r2SCAN run on Ce3Ni2Sn7 [Cmmm, orthorhombic] finished: Sn 5s electron count per atom (filled states) = 1.4, centroid of the occupied Sn 5s PDOS (E_F = 0) = -7.52 eV, Sn 5p electron count per atom (filled states) = 2.6, centroid of the occupied Sn 5p PDOS (E_F = 0) = -2.91 eV
r2SCAN+SOC run on Cu2CdSnTe3Se [Cm, monoclinic], electron carriers (remark: The undoped crystal's own electrons and holes change the coefficient by 10 μV/K or more up to 10¹⁹ per cm³ at 300 K, up to 10¹⁹ at 600 K and up to 10²⁰ at 900 K, and the second set's often at heavier doping and lower temperature too. Those values hang on the gap, and on giving electrons and holes the same relaxation time. r2SCAN usually makes a gap too narrow. HSE06 gives these bands a gap of 0.51 eV) finished: 900 K Seebeck coefficient when doped to 1e+18 carriers per cubic centimeter = -49 μV/K, 900 K Seebeck coefficient when doped to 1e+19 carriers per cubic centimeter = -70 μV/K, 900 K Seebeck coefficient when doped to 1e+20 carriers per cubic centimeter = -125 μV/K
r2SCAN+U run on K2FeF5·H2O [C2/c, monoclinic] finished: avg. Bader vol. (K) = 19.4 Å3, avg. Bader vol. (Fe) = 7.2 Å3, avg. Bader vol. (O) = 17.7 Å3, avg. Bader vol. (H) = 1.5 Å3, avg. Bader vol. (F) = 16.3 Å3
r2SCAN run on CuGaS2 [Pmn21, orthorhombic] finished: G-modulus = 35.0 GPa, Young's modulus = 91.3 GPa, Poisson's ratio ν = 0.31, ρ = 4.36 g/cm3, bulk modulus (K) = 78.2 GPa, A^U = 0.82; vs lab value: CuGaS2 (chalcopyrite, I-42d): density 4.35 g/cm³; CuGaS2 (I-42d): bulk modulus 96 GPa
r2SCAN+U run on kotoite-type Ni3(BO3)2, (011) face, O-terminated, with NiO beneath finished: Ni magnetic moment (topmost sites, within atomic spheres) = 1.63 μ_B
optB86b-vdW run on TiSi2-type TiGe2 finished: V/N = 16.1 Å3/atom; vs lab value: volume 15.97 Å³/atom (diffraction)
r2SCAN run on Sm2Ho3Si4 [P21/c, monoclinic] finished: E_form = -0.85 eV/atom
r2SCAN run on Y2Ag3SnS6 [C2/m] finished: Ag 4d electron count per atom (filled states) = 9.8, centroid of the occupied Ag 4d PDOS (E_F = 0) = -3.62 eV, Y 4d electron count per atom (filled states) = 1.8, Sn 5s electron count per atom (filled states) = 1.6, centroid of the occupied Sn 5s PDOS (E_F = 0) = -6.25 eV, Sn 5p electron count per atom (filled states) = 1.8
r2SCAN run on Pb3Y2Sn3S12 [Pmc21, orthorhombic] finished: electron effective mass m* = 0.40 m₀
PBEsol run on Rb2ZrCl4Br2 [I4/m, tetragonal] (remark: doubtful) finished: directionally averaged hole effective mass (harmonic mean) = 1.871 m₀
r2SCAN run on Ta4Mo3Rh [Pmmm, orthorhombic] finished: bare conduction-electron plasma energy E_p = 4.99 eV, smallest principal Drude plasma energy ħω_p = 4.70 eV, first (lowest) plasmon energy = 23.35 eV, negative of the ratio of the real to the imaginary part of the permittivity at 633 nm = 0.07, percentage of solar radiation absorbed by an opaque slab = 37 %, light transmittance τ_v of a 10 nm layer = 14 %
r2SCAN run on Hf2Co3Ni4 [Fmmm, orthorhombic] finished: Hf 5d electron count per atom (filled states) = 3.2, centroid of the occupied Hf 5d PDOS (E_F = 0) = -2.79 eV, Co 3d electron count per atom (filled states) = 7.8, centroid of the occupied Co 3d PDOS (E_F = 0) = -2.64 eV, Ni 3d electron count per atom (filled states) = 8.8, centroid of the occupied Ni 3d PDOS (E_F = 0) = -1.85 eV
r2SCAN run on Mg3In4Ga [C2/m, monoclinic] finished: bare conduction-electron plasma energy E_p = 7.39 eV, smallest principal Drude plasma energy ħω_p = 6.85 eV, first (lowest) plasmon energy = 11.49 eV, negative of the ratio of the real to the imaginary part of the permittivity at 633 nm = 1.4, percentage of solar radiation absorbed by an opaque slab = 16 %, light transmittance τ_v of a 10 nm layer = 14 %
r2SCAN run on Nb8Ir [Fmmm] finished: Nb 4d projected DOS at the Fermi level (states/eV per Nb atom) = 0.75, Ir 5d projected DOS at the Fermi level (states/eV per Ir atom) = 0.25
r2SCAN+rVV10 run on amorphous La54Al46 oxide (remark: a learned potential made the glass) finished: average Z*(Al) = 2.66 e, average Z*(La) = 3.98 e, average Z*(O) = -2.24 e
r2SCAN+U run on Sr2MnPaO6 [I4/mmm, tetragonal] finished: Mn quadrupolar coupling constant C_Q (absolute value) = 24.1 MHz, highest-frequency Mn NQR line = 7.24 MHz
r2SCAN run on HfRhIn [P-62m, hexagonal] finished: spontaneous magnetization = 0.018 T, spin polarization at E_F = 4 %
r2SCAN run on Sr2Ni3CuGe4 [P-4m2, tetragonal] finished: Cu quadrupolar coupling constant C_Q (absolute value) = 9.13 MHz, highest-frequency Cu NQR line = 4.57 MHz
r2SCAN run on Rb3La3S3Te2Se [Cm], on the lattice of K3La3S3Te2Se finished: lowest zone-centre optic mode frequency (negative when imaginary) = 62.33 cm^-1, direction-averaged optical dielectric constant = 5.009, mean long-wavelength refractive index = 2.238
r2SCAN run on SrMg2Ga2N4 [Cm, monoclinic] (remark: signs depend on the cell's orientation) finished: piezoelectric matrix element d31 (strain-charge form) = -3.2 pC/N, piezoelectric matrix element d32 (strain-charge form) = -1.7 pC/N, piezoelectric matrix element d33 (strain-charge form) = 5.2 pC/N, piezoelectric matrix element d35 (strain-charge form) = -2.6 pC/N
r2SCAN run on Ga2Al [P4/mmm, tetragonal] finished: bare conduction-electron plasma energy E_p = 10.63 eV, smallest principal Drude plasma energy ħω_p = 10.02 eV, first (lowest) plasmon energy = 14.21 eV, negative of the ratio of the real to the imaginary part of the permittivity at 633 nm = 1.8, percentage of solar radiation absorbed by an opaque slab = 15 %, light transmittance τ_v of a 10 nm layer = 16 %
r2SCAN run on RbNaSO4 [P21/m, monoclinic] finished: E_form = -1.99 eV/atom
r2SCAN run on LaMgZn17 [R3m, rhombohedral] finished: bulk modulus B_0 = 82 GPa
r2SCAN run on TiVRhGa [F-43m, cubic] finished: ⟨μ_spin(V)⟩ including induced moments = 2.8 μ_B